[DFT-r2SCAN] Y3Pd4In7 (C2/m): Bader partial charge averaged over Y sites = 1.71 e, Bader partial charge averaged over Pd sites = -1.21 e, Bader partial charge averaged over In sites = -0.04 e
[DFT-r2SCAN] Y3RuCu2 (P4/mmm): reflectance at a wavelength of 450 nm = 45 %, reflectance at a wavelength of 550 nm = 52 %, reflectance at a wavelength of 633 nm = 53 %, reflectance at a wavelength of 650 nm = 53 %
[DFT (LDA)] PbSnO3 (C2/m): calculated min. direct gap = 2.150 eV; vs measured: PbSnO3 (Fd-3m): band gap 2.8 eV (powder, UV-vis diffuse reflectance)
[HSE06 + spin-orbit coupling] SrAu2P4 (Fddd): intrinsic a-axis conductivity normalised by the relaxation time τ at 300 K = 0.0014 ×10¹⁸ per Ω m s, intrinsic a-axis conductivity normalised by the relaxation time τ at 600 K = 0.27 ×10¹⁸ per Ω m s, intrinsic a-axis conductivity normalised by the relaxation time τ at 900 K = 2.0 ×10¹⁸ per Ω m s, intrinsic b-axis conductivity per unit relaxation time (σb/τ) at T = 300 K = 0.00078 ×10¹⁸ per Ω m s, intrinsic b-axis conductivity per unit relaxation time (σb/τ) at T = 600 K = 0.17 ×10¹⁸ per Ω m s, intrinsic b-axis conductivity per unit relaxation time (σb/τ) at T = 900 K = 1.3 ×10¹⁸ per Ω m s
[r2SCAN+rVV10] 46.1SnO2·21.2In2O3·32.7SiO2 glass (remark: a learned potential made the glass): amorphous limit of thermal conductivity (Cahill–Pohl) at 300 K = 0.94 W m⁻¹ K⁻¹, high-temperature minimum thermal conductivity (Cahill model) = 1.1 W m⁻¹ K⁻¹, longitudinal sound velocity = 5.08 km/s, transverse sound speed cT = 2.67 km/s
[DFT-r2SCAN] HfNi2Si2 (I4/mmm), Cd substituting for Hf, 1 in 5: average DOS within approximately ±0.4 eV of the Fermi level = 0.494 states/eV per atom
[DFT-PBEsol] Sc2ZrN3 (Immm), uniaxial strain ∥ [010]: -0.5%: lowest zone-center optical phonon frequency (negative if imaginary) = 218.2 1/cm
[r2SCAN+rVV10] hexagonal Nb5N6 (10-10)/cubic MgAg (100) interface: W_sep = 2.62 J/m2, shortest nearest-neighbor distance across the interface = 2.14 angstrom, contact potential = 0.13 eV
[r2SCAN+rVV10] Hf0.88Ba0.12O0.92N0.64 glass (remark: a learned potential made the glass): amorphous limit of thermal conductivity (Cahill–Pohl) at 300 K = 0.80 W m⁻¹ K⁻¹, high-temperature minimum thermal conductivity (Cahill model) = 0.87 W m⁻¹ K⁻¹, longitudinal sound velocity = 4.41 km/s, transverse sound speed cT = 2.32 km/s
[r2SCAN+rVV10] Rb5LiSb2 (P6_3/mmc): EFG Vzz (Li) = -0.36 ×10²¹ V/m², η of the EFG at Li = 0.00, Li quadrupolar coupling constant CQ (absolute value) = 0.352 MHz, position of the highest-frequency peak in the lithium NQR spectrum = 0.176 MHz, EFG Vzz (Sb) = -1.40 ×10²¹ V/m², η of the EFG at Sb = 0.00
[r2SCAN+rVV10] cubic HfB12 (111)/orthorhombic Ag3Sn (100) interface: W_sep = 2.13 J/m2, shortest nearest-neighbor distance across the interface = 2.26 angstrom, contact potential = 0.76 eV
[DFT-r2SCAN] SrYbSi4N7 (P63mc): Yb 5d electron count per atom (filled states) = 1.4, band center ε_5d − E_VBM of occupied Yb states = -3.30 eV, Yb 4f electron count per atom (filled states) = 13.1, band center ε_4f − E_VBM of occupied Yb states = -1.64 eV, Si 3p electron count per atom (filled states) = 1.1, band center ε_3p − E_VBM of occupied Si states = -5.09 eV